{"formula": "U2SrRb2O7", "sg": "I4/mmm", "xc": "r2SCAN+U", "largest sphere-integrated spin magnetic moment [μB]": 0.85}
{"formula": "Na4MnGe2Se6", "sg": "C2", "xc": "r2SCAN", "largest sphere-integrated spin magnetic moment [μB]": 4.50}
{"formula": "PtFe4Hf5", "sg": "P4/mmm", "xc": "r2SCAN", "largest sphere-integrated spin magnetic moment [μB]": 1.36}
{"formula": "IrCo", "sg": "C2/m", "xc": "r2SCAN", "largest sphere-integrated spin magnetic moment [μB]": 1.90}
{"formula": "GdOBr (gadolinium oxybromide)", "sg": "P4/nmm", "xc": "r2SCAN+rVV10", "largest sphere-integrated spin magnetic moment [μB]": 6.85}
{"formula": "Ag2GeF7", "sg": "C2/c", "xc": "r2SCAN", "largest sphere-integrated spin magnetic moment [μB]": 0.29, "min E(other magnetic orders) − min E(altermagnetic orders) [meV per magnetic atom]": -91}
{"formula": "Tl3Zn2MnF9", "sg": "P-3m1", "xc": "r2SCAN+U", "largest sphere-integrated spin magnetic moment [μB]": 4.28}
{"formula": "Ti3O5 (trititanium pentoxide)", "sg": "P2/c", "xc": "r2SCAN+U", "largest sphere-integrated spin magnetic moment [μB]": 0.63, "min E(other magnetic orders) − min E(altermagnetic orders) [meV per magnetic atom]": 0.0}
{"formula": "Fe4EuSb12", "sg": "Im-3", "xc": "r2SCAN", "largest sphere-integrated spin magnetic moment [μB]": 6.89}
{"formula": "Ni3Ba2F10", "sg": "C2/m", "xc": "r2SCAN+U", "largest sphere-integrated spin magnetic moment [μB]": 1.74}
{"formula": "Ir2USi2", "sg": "P4/nmm", "xc": "r2SCAN", "largest sphere-integrated spin magnetic moment [μB]": 2.17, "measured": "ordered moment = 0.1 μB (CaBe2Ge2 type, for U, neutron diffraction)"}
{"formula": "LiCu2O2", "sg": "Pnma", "xc": "r2SCAN+U", "largest sphere-integrated spin magnetic moment [μB]": 0.64, "min E(other magnetic orders) − min E(altermagnetic orders) [meV per magnetic atom]": -4.1, "measured": "ordered moment = 0.85 μB (for Cu, give or take 0.15, the largest in an elliptical helix, the least 0.45 μB, at 12 K, by NMR and neutron diffraction, on a single crystal)"}
{"formula": "MnLuCsSe3", "sg": "Cmcm", "xc": "r2SCAN+rVV10", "largest sphere-integrated spin magnetic moment [μB]": 4.11}
{"formula": "NiCm2SnO6", "sg": "P2_1/c", "xc": "r2SCAN+U", "largest sphere-integrated spin magnetic moment [μB]": 6.38, "mean spin splitting ⟨ΔEs⟩ of the filled bands (topmost 1 eV) [eV]": 0.012, "avg. spin splitting (CBM to CBM + 1 eV) [eV]": 0.007}
{"formula": "TlPuO5C", "sg": "P6_3/mmc", "xc": "r2SCAN+U", "largest sphere-integrated spin magnetic moment [μB]": 2.45}
{"formula": "CrVP2", "sg": "P-3m1", "xc": "r2SCAN", "largest sphere-integrated spin magnetic moment [μB]": 2.41}
{"formula": "CuMnNb6", "sg": "I4/mmm", "xc": "r2SCAN", "largest sphere-integrated spin magnetic moment [μB]": 3.33}
{"formula": "Ti2CeO5", "sg": "P-1", "xc": "r2SCAN+U", "largest sphere-integrated spin magnetic moment [μB]": 0.95, "min E(other magnetic orders) − min E(altermagnetic orders) [meV per magnetic atom]": -32}
{"formula": "LiMn(SO4)(OH)", "sg": "P21/c", "xc": "r2SCAN+U", "largest sphere-integrated spin magnetic moment [μB]": 4.23, "mean spin splitting ⟨ΔEs⟩ of the filled bands (topmost 1 eV) [eV]": 0.017, "avg. spin splitting (CBM to CBM + 1 eV) [eV]": 0.008, "min E(other magnetic orders) − min E(altermagnetic orders) [meV per magnetic atom]": 0.0}
{"formula": "Ti2CaO4", "sg": "Pnma", "xc": "r2SCAN+U", "largest sphere-integrated spin magnetic moment [μB]": 0.66, "min E(other magnetic orders) − min E(altermagnetic orders) [meV per magnetic atom]": -37}
{"formula": "USr2O4", "sg": "Pbam", "xc": "r2SCAN+U", "largest sphere-integrated spin magnetic moment [μB]": 1.62, "min E(other magnetic orders) − min E(altermagnetic orders) [meV per magnetic atom]": -0.9}
{"formula": "Ba2US5H", "sg": "Cmc2_1", "xc": "r2SCAN+rVV10", "largest sphere-integrated spin magnetic moment [μB]": 1.15, "min E(other magnetic orders) − min E(altermagnetic orders) [meV per magnetic atom]": -2.6}
{"formula": "tavorite lithium iron fluorosulfate", "xc": "r2SCAN+U", "largest sphere-integrated spin magnetic moment [μB]": 3.46}
{"formula": "TiFeCoSn", "sg": "F-43m", "xc": "r2SCAN", "largest sphere-integrated spin magnetic moment [μB]": 1.80}
{"formula": "Fe2La5", "sg": "C2/c", "xc": "r2SCAN", "largest sphere-integrated spin magnetic moment [μB]": 2.13, "min E(other magnetic orders) − min E(altermagnetic orders) [meV per magnetic atom]": -28}
{"formula": "VTaC2", "sg": "R-3m", "xc": "r2SCAN", "largest sphere-integrated spin magnetic moment [μB]": 0.57}
{"formula": "Pt5WV4", "sg": "P4/mmm", "xc": "r2SCAN", "largest sphere-integrated spin magnetic moment [μB]": 1.43}
{"formula": "Pd2USi2", "sg": "I4/mmm", "xc": "r2SCAN", "largest sphere-integrated spin magnetic moment [μB]": 2.38, "measured": "ordered moment = 1.9 μB (ThCr2Si2 type, for U, 8 K, elastic neutron scattering)"}
{"formula": "CrBaAsO6", "sg": "P312", "xc": "r2SCAN+U", "largest sphere-integrated spin magnetic moment [μB]": 1.01}
{"formula": "Cs2IrF6", "sg": "P-3m1", "xc": "r2SCAN", "largest sphere-integrated spin magnetic moment [μB]": 0.52}
{"formula": "Zn3Mn4Mo2C3", "sg": "C2/c", "xc": "r2SCAN", "largest sphere-integrated spin magnetic moment [μB]": 2.58, "min E(other magnetic orders) − min E(altermagnetic orders) [meV per magnetic atom]": -6.2}
{"formula": "CrAu2FeS4", "sg": "P-3m1", "xc": "r2SCAN", "largest sphere-integrated spin magnetic moment [μB]": 2.62}